DFT results

Formula, Space group, Case, Method, Remark, Result, lab value
CoB, #62, -, r2SCAN+DMFT at 600 K with a fixed double counting, -, "magnetic-ion character at the poorer band edge in DMFT, set to 0 if gapless or if a wide band determines the gap 0.00 %", -
AgLa3SiS7, #173, "Ag-site vacancy (VAg), under the most favorable growth conditions for the defect", r2SCAN with HSE06 band edges, -, charge-state +3 formation energy (EF at the VB maximum) -0.19 eV; charge-state +2 formation energy (EF at the VB maximum) -0.23 eV; charge-state +1 formation energy (EF at the VB maximum) -0.06 eV; charge-state 0 formation energy (EF at the VB maximum) 0.51 eV; charge-state -1 formation energy (EF at the VB maximum) 1.37 eV, -
Pd7Ga3, C2/m, -, r2SCAN, -, elastic tensor component C44 64.7 GPa; elastic tensor component C55 48.9 GPa; elastic tensor component C66 64.9 GPa; elastic tensor component C15 10.1 GPa; elastic tensor component C25 -1.2 GPa; elastic tensor component C35 -5.4 GPa, -
La2NSeF, #12, -, r2SCAN, without LO-TO splitting, ω_max(Γ) 517 cm^-1, -
Na3SbO3, I-43m, "(100) surface, ending in Na over 2 Na, from the bulk band edges", r2SCAN, -, surface ionization potential (IP) 4.25 eV, -
SnIrCa, #189, -, r2SCAN, -, average volume per atom 21.4 Å^3/atom, -
WSi2N4, #194, -, r2SCAN+rVV10, -, crystal density 6.87 g cm⁻³; ΔE vs. competing phases 27 meV per atom; cohesive energy per atom 6.46 eV atom⁻¹, -
one-dimensional long-period superstructure Cu3Pd, #123, -, r2SCAN, -, colour parameter L* 83; CIELAB red-green coordinate a* 1; yellowness (b*) 6; C* 6, -
CrAuO2, #166, -, r2SCAN+U, -, energy above the convex hull 0.0 meV per atom; crystal density 9.67 g cm⁻³; DFT+SOC formation energy -1.573 eV atom⁻¹, -
PuMgK2Se4, #10, -, r2SCAN+rVV10 shifted to the HSE06 gap, -, "calculated absorption onset relative to the band gap 0.11 eV; E_onset (direct absorption, α = 10/μm) 1.97 eV; absorption coefficient at 589 nm from direct transitions 9.5 per μm; theoretical maximum power conversion efficiency of a 0.5 μm thick solar cell from direct absorption 27.1 %", -
ZnSrF5, #15, -, PET-MAD-S 1.6 (machine-learned potential), -, lowest zone-centre optic mode frequency (negative when imaginary) 42.89 cm^-1, -
Y5LiSe8, #216, -, HSE06, -, calculated direct gap Eg^dir 2.78 eV; calculated band gap including spin-orbit coupling 2.65 eV; calculated minimum direct band gap with spin-orbit coupling 2.65 eV, -
TaTe5, #63, -, r2SCAN+rVV10, -, "ε″ (interband, 3 eV) 10; ε″ (interband, 5 eV) 8.8", -
AcIClF, #160, -, r2SCAN+rVV10, -, conduction-band density-of-states effective mass 0.75 m_e; effective density of states at the conduction band edge at room temperature 1.6e+19 cm⁻³; ΔE to next CB 1.34 eV; valence-band hole effective mass 1.8 m_e; density-of-states mass md* for holes 4.5 m_e; effective DOS Nv (T = 300 K) 2.4e+20 cm⁻³, -
ordered Mg0.4Zn0.6Se0.2S0.8, #119, "F on the Se site (FSe), under the most favorable growth conditions for the defect", r2SCAN with HSE06 band edges, -, charge-state +1 formation energy (EF at the VB maximum) -0.64 eV; charge-state 0 formation energy (EF at the VB maximum) 1.92 eV; charge-state -1 formation energy (EF at the VB maximum) 5.13 eV, -
ordered Mg0.25Zn0.75S0.5Se0.5, #5, -, LDA, -, average volume per atom 21.1 Å^3/atom, -
As2TeSe2, R-3m, electrons, r2SCAN+SOC, "The undoped crystal's own electrons and holes change the coefficient by 10 μV/K or more up to 10¹⁹ per cm³ at 600 K and up to 10¹⁹ at 900 K, and the second set's often at heavier doping and lower temperature too. Those values hang on the gap, and on giving electrons and holes the same relaxation time. r2SCAN usually makes a gap too narrow. HSE06 gives these bands a gap of 0.52 eV", peak thermoelectric power factor per relaxation time at room temperature for a thermopower magnitude of 100 μV/K or more 7.3 ×10¹⁰ W/(m K² s), -
KBiCuCl6, C2, -, r2SCAN+rVV10, -, electron band mass 6.90 m_e, -
SrLa2Cu2O6, I4/mmm, -, r2SCAN, -, hole effective mass in the ab plane 0.40 m_e, -
Cu2MgP2O8, #5, -, r2SCAN, -, crystal density 3.99 g cm⁻³, -
Mg6La2Ca, #191, -, r2SCAN, -, bulk modulus K 32 GPa, -
TcLi3H6, #58, -, HSE06, -, calculated bandgap energy 0.00 eV, -
V2Nb2BaO11, #166, "paired Nb-on-V and V-on-Nb antisites, charge: 0", r2SCAN, -, defect formation energy E_form of a closely spaced antisite pair 1.58 eV, -
Al3CoZr3Ge2, #189, -, r2SCAN, "metallic, and in good metals electrons carry most of the heat", bulk/shear modulus ratio 1.69; P-wave velocity VP 6.18 km/s; transverse speed of sound 3.55 km/s; mean sound velocity vm 3.95 km/s; Debye temp. 458 K; amorphous limit of the lattice thermal conductivity 1.1 W/(m K), -
HfMoTc2, Fm-3m, -, "r2SCAN, from the Fermi surface", -, mean free-carrier plasma frequency ωpl 3.92 eV, -
2D heterostructure Bi2Se3/WS2, -, -, r2SCAN+rVV10, -, interlayer adhesion energy 15.36 meV/Å²; interlayer distance 3.363 Å, -
baddeleyite (ZrO2), -, vacancy-Ti pair (VO–TiZr), r2SCAN, -, lowest energy found relative to the nearest-neighbour configuration for defects 4.91 Å apart in charge state +2 0.39 eV; lowest energy found relative to the nearest-neighbour configuration for defects 5.02 Å apart in charge state +2 0.44 eV, -
Fe4RuAl5, P4/mmm, -, r2SCAN, -, PDOS(EF) of iron 3d orbitals per eV per atom of Fe 0.49; PDOS(EF) of ruthenium 4d orbitals per eV per atom of Ru 0.44; PDOS(EF) of aluminum 3p orbitals per eV per atom of Al 0.14, -
Cs2NaFeCl6 double perovskite, Fm-3m, -, HISS, -, highest spin magnetic moment among all atomic sites 4.262 μ_B, "ordered moment = 3.4 μB (for Fe, 1.5 K, neutron powder diffraction)"
Cm2Br5, P21/m, -, r2SCAN+rVV10, -, calculated band gap including spin-orbit coupling 0.27 eV, -
TaO5P, #85, absolute temperature 600 K, r2SCAN, -, κL ∥ a (within one 100 nm grain) 4.5 W/(m K); lattice thermal conductivity κL of an individual 100 nm crystallite along the b axis 4.5 W/(m K); intragranular κ_lat along the c axis (grain size 100 nm) 4.2 W/(m K), -
Ba2AuZn, P4/mmm, -, r2SCAN, -, mean Ba Bader volume 29.2 Å3; mean Au Bader volume 37.5 Å3; mean Zn Bader volume 35.2 Å3, -